When Sr2FeHfO6 (space group P4/mmm) is calculated with r2SCAN+U, the shear modulus is 103 GPa, the elastic modulus (E) is 256 GPa, the Poisson's coefficient ν is 0.24, the calculated density is 6.57 g/cc, the bulk modulus under hydrostatic loading is 167 GPa and the universal anisotropic index is 0.08. We ran DFT (r2SCAN) on YCuP (space group #187) and found that its shear modulus is 80.6 GPa, its elastic modulus (E) is 197 GPa, its Poisson's coefficient ν is 0.22, its calculated density is 5.79 g/cc, its bulk modulus under hydrostatic loading is 114 GPa and its universal anisotropic index is 0.08. When Sr$_{2}$SnO$_{4}$ (space group #138) is calculated with DFT (r2SCAN), the shear modulus is 56.8 GPa, the elastic modulus (E) is 148 GPa, the Poisson's coefficient ν is 0.30, the calculated density is 5.71 g/cc, the bulk modulus under hydrostatic loading is 122 GPa and the universal anisotropic index is 0.35. As measured, Sr2SnO4 (I4/mmm) has a bulk modulus of 122 GPa (powder, synchrotron XRD in a diamond anvil cell). We ran DFT (r2SCAN) on Y$_{2}$Fe$_{2}$Co$_{15}$ (space group #166) and found that its shear modulus is 66 GPa and its elastic modulus (E) is 174 GPa.